First-principles data

Cs2CaYBr6 (P-6m2) was studied in r²SCAN+rVV10, where its volume equals 36 Å³/atom.
Within r²SCAN+rVV10, brannerite-type ZnV2O6 (C2/m) is found to have a largest Brillouin figure n⁷p²/ρv of 2367 10⁻⁹ m² s/kg, a change of the mean refractive index with pressure of 19.50 10⁻³ per GPa, a largest stress-optic coefficient of 28.4 per TPa and a largest acousto-optic figure of merit for longitudinal sound of 59.43 10⁻¹⁵ s³/kg.
Within r²SCAN, of the electrons alone, at long wavelengths, tetragonal Tl$_2$CaF$_4$ (I4/mmm, No. 139) is found to have a refractive index of 1.814 and a birefringence of 0.054.
Within DFT-r2SCAN, rhombohedral (CF$_4$)(ClF) (R3m, No. 160) is found to have a field gradient Vzz at Cl of 74.83 10²¹ V/m², an asymmetry η of the gradient at Cl of 0.00, a quadrupole resonance frequency of ³⁵Cl of 73.91 MHz and a quadrupole coupling of ³⁵Cl of 147.82 MHz.
Within r²SCAN+rVV10, trigonal In$_3$AsTe$_2$I$_2$ (P3m1, No. 156) is found to have a formation energy of -0.5 eV/atom.
Within DFT-PBEsol, rhombohedral NaYS$_2$ (sodium yttrium sulfide) (R-3m, No. 166) is found to have a shear modulus (Hill average) of 31.84 GPa, a Young's modulus (Hill average) of 78.43 GPa, an elastic constant C11 of 111.1 GPa, an elastic constant C12 of 29.08 GPa, an elastic constant C13 of 25.25 GPa and an elastic constant C33 of 69.01 GPa.
Zr3V2GaAl3 (P63/mcm) was studied in DFT-r2SCAN, where its largest atomic moment equals 1.91 μB, its magnetisation equals 0.00 T, its size of the spin polarisation at Fermi level equals 0.0 % and its lead of parallel spins over the best other order equals -92 meV per magnetic atom.
Within r²SCAN+rVV10, BaU2O7 (I4/mmm) is found to have a bulk modulus of 76 GPa.
Li3AlF6 (Fm-3m) was studied in DFT-HSE06, where its calculated band gap equals 9.0 eV.
Within DFT-r2SCAN, tetragonal NiPdH (P4/mmm, No. 123) is found to have a density of 9.73 g/cm³, an energy above competing phases of 136 meV/atom, a cohesive energy of 3.63 eV/atom and a states at Fermi level of 0.70 per eV per atom.
Within G0W0 with spin-orbit coupling, K2GeAs2 (Ibam) is found to have a calculated band gap of 2.0 eV.
Within r²SCAN+rVV10, monoclinic Bi$_2$IBr (C2/m, No. 12) is found to have a density of 6.96 g/cm³, an energy above competing phases of 10 meV/atom and a cohesive energy of 2.41 eV/atom.
Within DFT-r2SCAN, tetragonal Hf$_2$Pd (I4/mmm, No. 139) ((001) biaxial strain, ε = -1%) is found to have a lowest optical phonon at the zone centre (negative if imaginary) of 112.3 cm⁻¹.
Within optB88-vdW, rorisite (CaFCl) (P4/nmm, No. 129) ((001) biaxial strain, ε = +3%) is found to have a mean electron effective mass of 0.85 m_e.
Within PBE+D3(BJ), a sheet of MoTe2 (P21/m) (1 layer) is found to have a work function of 4.4 eV. When MoTe2 (1T' (monoclinic), P21/m) is measured, the work function is 4.5 eV (film, UPS).
Within a fit to the RPA's screening (on r²SCAN's bands), rhombohedral TlSmO$_2$ (R-3m, No. 166) is found to have an inverse range of the screening of 1.30 Å⁻¹.
Within DFT-r2SCAN, trigonal Pt$_3$NiAl$_6$ (P3m1, No. 156) is found to have a formation energy of -1.0 eV/atom.
Within DFT-r2SCAN, BaTiOF₄ (Pbcm) is found to have a density of 4.70 g/cm³ and a cohesive energy of 5.78 eV/atom.
Within DFT-r2SCAN, hexagonal TiZr$_2$NbN$_4$ (P-6m2, No. 187) is found to have a lowest optical phonon at the zone centre (negative if imaginary) of 111.1 cm⁻¹.
trigonal NaFe$_2$O$_3$ (P-3m1, No. 164) (ε_[1-100] = +0.75%, uniaxial) was studied in MACE-MPA-0 (machine-learned potential) (remark: not the ground state), where its energy relative to the unstrained cell equals 0.266 meV/atom and its uniaxial stress, positive in tension equals 1.003 GPa.
Within DFT-r2SCAN, hexagonal Li$_3$MnCuAs$_2$ (P6$_3$mc, No. 186) is found to have a density of 4.20 g/cm³ and a cohesive energy of 3.11 eV/atom.
honeycomb ruthenium tribromide was studied in r²SCAN+rVV10, where its largest atomic moment equals 0.70 μB and its magnetisation equals 0.00 T. In the lab, it shows an ordered moment of 0.74 μB (BiI3-type honeycomb, for Ru, 3 K, neutron powder diffraction).
wurtzite ZnTe (P63mc) was studied in DFT-PBEsol, where its elastic constant C33 equals 99.99 GPa, its elastic constant C44 equals 19.52 GPa, its Poisson's ratio (Hill average) equals 0.297, its longitudinal speed of sound in a polycrystal equals 3.782 km/s, its transverse speed of sound in a polycrystal equals 2.034 km/s and its elastic Debye temperature equals 222.8 K. Experimentally, ZnTe (F-43m) has a Poisson's ratio of 0.31, a longitudinal speed of sound of 3.8 km/s (298 K) and a Debye temperature of 220 K (from elastic constants, from measured elastic constants).
Ta2Ni3Pt3 (P21/m) was studied in DFT-r2SCAN, where its formation energy equals -0.6 eV/atom.
Within DFT-HSE06, K₂HgSnTe₄ (I4̄2m) is found to have a calculated least direct gap of 1.58 eV, a density of 5.31 g/cm³ and an energy above competing phases of -8 meV/atom.
Within DFT-PBEsol, B2 TaMo is found to have a density of states within about 0.2 eV of the Fermi level of 0.581 states/eV per atom, a mean Fermi velocity of 8.092 10⁵ m/s, a shear modulus (Hill average) of 89.02 GPa, a Young's modulus (Hill average) of 238.6 GPa, an elastic constant C11 of 411.9 GPa and an elastic constant C12 of 167.2 GPa.
Within HSE06@PBE, orthorhombic Y$_3$In$_4$AlN$_8$ (C222, No. 21) is found to have a calculated band gap of 1.8 eV.
hexagonal ReTc$_2$C (P-6m2, No. 187) was studied in isotropic Eliashberg theory in r²SCAN, where its superconducting temperature by isotropic Eliashberg theory in r2SCAN equals 0.8 K.
Within time-dependent r²SCAN, B2 iron rhodium (Pm-3m, No. 221) is found to have a main peak of electron energy loss by TDDFT of 28.5 eV.
Within r²SCAN+rVV10, tetragonal KMo$_2$N$_2$F$_5$ (I4/mmm, No. 139) is found to have a formation energy of -2.0 eV/atom.
rhombohedral Li$_2$TaNbO$_6$ (R-3, No. 148) was studied in DFT-PBEsol, where its mean electronic relative permittivity equals 5.906, its long-wavelength refractive index (mean over directions) equals 2.430 and its birefringence (extraordinary less ordinary index) equals 0.111.
PbSbO2Cl (Cmcm) was studied in r²SCAN+rVV10, where its change of the mean refractive index with pressure equals 15.69 10⁻³ per GPa, its largest stress-optic coefficient equals 16.12 per TPa, its largest acousto-optic figure of merit for longitudinal sound equals 43.4 10⁻¹⁵ s³/kg and its largest Brillouin figure n⁷p²/ρv equals 372.1 10⁻⁹ m² s/kg.